Computed values

rhombohedral MgZnO₂ (R-3m), uniaxial [1-100] strain of +0.8%
functional: DFT-PBEsol
Voigt–Reuss–Hill shear modulus: 83.37 GPa
VRH-averaged elastic modulus E: 214.9 GPa
energy relative to the unstrained structure: 0.346 meV per atom
σ_uniaxial (tensile > 0): 1.890 GPa
ν_VRH: 0.289

trigonal YScInN₃ (P3m1)
functional: PET-MAD-S 1.6 (machine-learned potential)
Voigt–Reuss–Hill shear modulus: 105.6 GPa
VRH-averaged elastic modulus E: 263.3 GPa
single-crystal elastic constant C11: 338.5 GPa
single-crystal elastic constant C12: 98.59 GPa
single-crystal elastic constant C13: 83.50 GPa
single-crystal elastic constant C33: 351.9 GPa

trigonal In₂GaN₃ (P-3m1)
functional: DFT-PBEsol
Voigt–Reuss–Hill shear modulus: 97.08 GPa
VRH-averaged elastic modulus E: 249.3 GPa
single-crystal elastic constant C11: 327.7 GPa
single-crystal elastic constant C12: 149.9 GPa
single-crystal elastic constant C13: 97.06 GPa

antifluorite sodium telluride, uniaxial [110] strain of -0.8%
functional: DFT-PBEsol
Voigt–Reuss–Hill shear modulus: 11.73 GPa
VRH-averaged elastic modulus E: 29.59 GPa
energy relative to the unstrained structure: 0.243 meV per atom
σ_uniaxial (tensile > 0): -0.239 GPa
ν_VRH: 0.261

tetragonal InGa₃P₄ (P-4m2)
functional: PET-OMAD-S (machine-learned potential)
Voigt–Reuss–Hill shear modulus: 38.36 GPa
VRH-averaged elastic modulus E: 98.15 GPa
single-crystal elastic constant C11: 133.4 GPa
single-crystal elastic constant C12: 30.98 GPa
single-crystal elastic constant C13: 57.11 GPa
single-crystal elastic constant C33: 109.5 GPa

CuCd2Zn3O6 (P3m1)
functional: PET-OMat-S (machine-learned potential)
Voigt–Reuss–Hill shear modulus: 27.72 GPa
VRH-averaged elastic modulus E: 76.73 GPa
single-crystal elastic constant C11: 144.1 GPa
single-crystal elastic constant C12: 88.21 GPa
single-crystal elastic constant C13: 90.13 GPa
single-crystal elastic constant C33: 171.2 GPa

tetragonal ScInN₂ (P-4m2), biaxially strained by +2% in the (001) plane
functional: DFT-PBEsol
Voigt–Reuss–Hill shear modulus: 43.68 GPa
VRH-averaged elastic modulus E: 118.1 GPa
single-crystal elastic constant C11: 223.0 GPa
single-crystal elastic constant C12: 80.69 GPa
single-crystal elastic constant C13: 118.6 GPa

ZrNi2Al (Fm-3m)
functional: PET-OMAD-S (machine-learned potential)
Voigt–Reuss–Hill shear modulus: 36.93 GPa
VRH-averaged elastic modulus E: 102.5 GPa
single-crystal elastic constant C11: 203.0 GPa
single-crystal elastic constant C12: 125.8 GPa
single-crystal elastic constant C44: 35.84 GPa
ν_VRH: 0.387

rutile GeO2 (P42/mnm)
functional: DFT-PBEsol
Voigt–Reuss–Hill shear modulus: 133.5 GPa
VRH-averaged elastic modulus E: 335.7 GPa
single-crystal elastic constant C11: 296.2 GPa
single-crystal elastic constant C12: 171.8 GPa
single-crystal elastic constant C13: 166.8 GPa
experiment: shear modulus 150.8 GPa (rutile structure, 298 K, isotropic average), Young's modulus 378 GPa (tetragonal, isotropic average), C11 337.2 GPa (single crystal, ultrasonics), C12 188.2 GPa (single crystal, ultrasonics), C13 187.4 GPa (single crystal, ultrasonics)

trigonal CaSr₂Bi₂ (P-3m1)
functional: PET-OMAD-S (machine-learned potential)
Voigt–Reuss–Hill shear modulus: 12.76 GPa
VRH-averaged elastic modulus E: 33.39 GPa
single-crystal elastic constant C11: 47.17 GPa
single-crystal elastic constant C12: 25.59 GPa
single-crystal elastic constant C13: 20.12 GPa
single-crystal elastic constant C33: 38.56 GPa

orthorhombic GaB₂AsSb₂ (Imm2)
functional: PET-OMAD-S+D3(BJ) (machine-learned potential)
Voigt–Reuss–Hill shear modulus: 57.64 GPa
VRH-averaged elastic modulus E: 143.4 GPa
ν_VRH: 0.244
H_V (empirical estimate): 8.704 GPa
polycrystalline P-wave velocity: 5.292 km s⁻¹
shear sound speed (polycrystalline): 3.080 km s⁻¹

chalcopyrite CdSnAs2 (I-42d)
functional: PET-OMAD-S (machine-learned potential)
Voigt–Reuss–Hill shear modulus: 24.58 GPa
VRH-averaged elastic modulus E: 64.01 GPa
single-crystal elastic constant C11: 75.81 GPa
single-crystal elastic constant C12: 43.71 GPa
single-crystal elastic constant C13: 43.31 GPa
single-crystal elastic constant C33: 73.41 GPa
experiment: Young's modulus 75 GPa

cubic Sc₄As₃P (Pm-3m)
functional: PET-OMAD-S (machine-learned potential)
Voigt–Reuss–Hill shear modulus: 52.35 GPa
VRH-averaged elastic modulus E: 132.2 GPa
max. Γ phonon freq. (computed cell): 268.0 cm⁻¹
enthalpy of mixing ΔH_mix from the Fm-3m end members ScAs and ScP: 7.120 meV per atom
ν_VRH: 0.263
polycrystalline P-wave velocity: 5.909 km s⁻¹

monoclinic B₂NP (Cm)
functional: DFT (LDA)
Voigt–Reuss–Hill shear modulus: 105.4 GPa
VRH-averaged elastic modulus E: 268.1 GPa
ν_VRH: 0.272
polycrystalline P-wave velocity: 10.78 km s⁻¹
shear sound speed (polycrystalline): 6.032 km s⁻¹
elastic-constant Debye temperature T_D: 942.4 K

double perovskite cesium silver indium bromide (Fm-3m)
functional: PET-OMAD-S (machine-learned potential)
Voigt–Reuss–Hill shear modulus: 10.21 GPa
VRH-averaged elastic modulus E: 27.17 GPa
single-crystal elastic constant C11: 44.51 GPa
single-crystal elastic constant C12: 17.96 GPa
single-crystal elastic constant C44: 8.55 GPa
ν_VRH: 0.331

tetragonal CuAgI₂ (P-4m2)
functional: DFT-PBE
Voigt–Reuss–Hill shear modulus: 9.20 GPa
VRH-averaged elastic modulus E: 25.15 GPa
ν_VRH: 0.367
polycrystalline P-wave velocity: 2.831 km s⁻¹
shear sound speed (polycrystalline): 1.298 km s⁻¹
elastic-constant Debye temperature T_D: 136.7 K

trigonal Al₂PAs (P3m1)
functional: DFT-PBEsol
Voigt–Reuss–Hill shear modulus: 41.14 GPa
VRH-averaged elastic modulus E: 105.2 GPa
single-crystal elastic constant C11: 140.0 GPa
single-crystal elastic constant C12: 55.37 GPa
single-crystal elastic constant C13: 40.64 GPa

orthorhombic MoGeSi (Fdd2)
functional: DFT-PBEsol
Voigt–Reuss–Hill shear modulus: 100.6 GPa
VRH-averaged elastic modulus E: 257.4 GPa
direction-averaged Drude plasma frequency: 2.228 eV
ρ_0λ averaged over transport directions: 36.93 10⁻¹⁶ Ω m²
ν_VRH: 0.279
polycrystalline P-wave velocity: 6.508 km s⁻¹

NaCl-type cesium fluoride
functional: DFT-PBE
Voigt–Reuss–Hill shear modulus: 9.54 GPa
VRH-averaged elastic modulus E: 24.86 GPa
single-crystal elastic constant C11: 37.68 GPa
single-crystal elastic constant C12: 12.70 GPa
single-crystal elastic constant C44: 7.96 GPa
max. Γ phonon freq. (computed cell): 120.0 cm⁻¹
experiment: shear modulus 9.61 GPa (NaCl structure, polycrystal, 298 K, Voigt-Reuss-Hill average of single-crystal constants, from single-crystal elastic constants), Young's modulus 25.41 GPa (NaCl structure, polycrystal, 298 K, Voigt-Reuss-Hill average of single-crystal constants, from single-crystal elastic constants), C11 50.8 GPa (300 K), C12 15.4 GPa (rocksalt), C44 7.03 GPa (NaCl structure, single crystal, 298 K, adiabatic, ultrasonic)

trigonal MgZnSe₂ (P3m1)
functional: SevenNet-l3i5 (machine-learned potential)
Voigt–Reuss–Hill shear modulus: 17.06 GPa
VRH-averaged elastic modulus E: 45.79 GPa
single-crystal elastic constant C11: 70.74 GPa
single-crystal elastic constant C12: 38.31 GPa
single-crystal elastic constant C13: 32.37 GPa
single-crystal elastic constant C33: 88.30 GPa

InGaN2 (P3m1), +2.4% biaxial strain in the (0001) plane
functional: DFT-PBEsol
Voigt–Reuss–Hill shear modulus: 69.42 GPa
VRH-averaged elastic modulus E: 177.6 GPa
single-crystal elastic constant C11: 223.1 GPa
single-crystal elastic constant C12: 84.97 GPa
single-crystal elastic constant C13: 82.40 GPa

cubic Li₃AgCl₄ (Pm-3m)
functional: DFT-PBEsol
Voigt–Reuss–Hill shear modulus: 16.88 GPa
VRH-averaged elastic modulus E: 44.56 GPa
max. Γ phonon freq. (computed cell): 232.1 cm⁻¹
enthalpy of mixing ΔH_mix from the Fm-3m end members AgCl and LiCl: 27.05 meV per atom
ν_VRH: 0.320
polycrystalline P-wave velocity: 4.526 km s⁻¹

cubic carbon (Fd-3m)
functional: SevenNet-0 (machine-learned potential)
Voigt–Reuss–Hill shear modulus: 274.3 GPa
VRH-averaged elastic modulus E: 667.2 GPa
single-crystal elastic constant C11: 642.4 GPa
single-crystal elastic constant C12: 266.5 GPa
single-crystal elastic constant C44: 353.4 GPa
ν_VRH: 0.216
experiment: shear modulus 535 GPa (diamond), Young's modulus 1140 GPa (diamond, approximate), C11 1076.4 GPa (cubic, 298 K), C12 125.2 GPa (diamond), C44 550 GPa (diamond, single crystal, 298 K), Poisson's ratio 0.07 (diamond, CVD)

orthorhombic Zr₂CoFeIn (Cmmm)
functional: PET-OMat-S (machine-learned potential)
Voigt–Reuss–Hill shear modulus: 53.40 GPa
VRH-averaged elastic modulus E: 140.2 GPa
max. Γ phonon freq. (computed cell): 280.8 cm⁻¹

cubic SrF2 (Fm-3m)
functional: DFT-PBEsol
Voigt–Reuss–Hill shear modulus: 34.45 GPa
VRH-averaged elastic modulus E: 89.50 GPa
single-crystal elastic constant C11: 126.1 GPa
single-crystal elastic constant C12: 48.24 GPa
single-crystal elastic constant C44: 31.74 GPa
experiment: shear modulus 35 GPa (cubic, 293 K, polycrystal average from single-crystal data), Young's modulus 89 GPa, C11 124 GPa (single crystal), C12 43.1 GPa (CaF2 type, single crystal, 298 K), C44 31.3 GPa (CaF2 type, single crystal, 298 K)

wurtzite BP (P63mc), at 8 GPa
functional: PET-OMAD-S (machine-learned potential)
Voigt–Reuss–Hill shear modulus: 139.8 GPa
VRH-averaged elastic modulus E: 337.5 GPa
single-crystal elastic constant C11: 387.4 GPa
single-crystal elastic constant C12: 105.8 GPa
single-crystal elastic constant C13: 70.51 GPa
single-crystal elastic constant C33: 464.7 GPa
experiment: BP (F-43m) at ambient pressure: shear modulus 136 GPa, Young's modulus 324 GPa

half-Heusler LuPdSb (F-43m)
functional: PET-OMAD-S (machine-learned potential)
Voigt–Reuss–Hill shear modulus: 40.64 GPa
VRH-averaged elastic modulus E: 106.0 GPa
single-crystal elastic constant C11: 146.5 GPa
single-crystal elastic constant C12: 62.15 GPa
single-crystal elastic constant C44: 39.64 GPa
ν_VRH: 0.304

sphalerite zinc telluride
functional: PET-OMAD-S (machine-learned potential)
Voigt–Reuss–Hill shear modulus: 23.49 GPa
VRH-averaged elastic modulus E: 60.78 GPa
single-crystal elastic constant C11: 68.95 GPa
single-crystal elastic constant C12: 39.18 GPa
single-crystal elastic constant C44: 31.90 GPa
max. Γ phonon freq. (computed cell): 183.9 cm⁻¹
experiment: shear modulus 23.5 GPa, Young's modulus 60 GPa (polycrystal, 298 K), C11 71.1 GPa (298 K), C12 40.7 GPa (300 K), C44 31.1 GPa (cubic, single crystal, 298 K)

trigonal YInN₂ (P3m1)
functional: MACE-MPA-0 (machine-learned potential)
Voigt–Reuss–Hill shear modulus: 43.85 GPa
VRH-averaged elastic modulus E: 116.2 GPa
single-crystal elastic constant C11: 191.2 GPa
single-crystal elastic constant C12: 98.89 GPa
single-crystal elastic constant C13: 79.12 GPa
single-crystal elastic constant C33: 128.2 GPa

orthorhombic HfW₂TiO₈ (Cmmm)
functional: PET-MAD-S 1.6 (machine-learned potential)
Voigt–Reuss–Hill shear modulus: 100.3 GPa
VRH-averaged elastic modulus E: 264.9 GPa
ν_VRH: 0.321
polycrystalline P-wave velocity: 6.565 km s⁻¹
shear sound speed (polycrystalline): 3.372 km s⁻¹
elastic-constant Debye temperature T_D: 500.6 K

MnSnSbAsO8 (Cm)
functional: PET-OMat-S (machine-learned potential)
Voigt–Reuss–Hill shear modulus: 33.21 GPa
VRH-averaged elastic modulus E: 84.04 GPa
max. Γ phonon freq. (computed cell): 859.9 cm⁻¹
enthalpy of mixing ΔH_mix from the C2/m end members MnSnAs₂O₈ and MnSnSb₂O₈: 11.21 meV per atom

macedonite (lead titanate), at a pressure of 20 GPa
functional: DFT-PBEsol
remark: doubtful
Voigt–Reuss–Hill shear modulus: 97.31 GPa
VRH-averaged elastic modulus E: 259.6 GPa
single-crystal elastic constant C44: 71.95 GPa
ν_VRH: 0.334
polycrystalline P-wave velocity: 6.551 km s⁻¹
experiment: PbTiO3 (P4mm) at ambient pressure: Young's modulus 81 GPa (298 K); PbTiO3 (tetragonal perovskite, P4mm) at ambient pressure: Poisson's ratio 0.2; PbTiO3 (tetragonal, P4mm) at ambient pressure: C44 69 GPa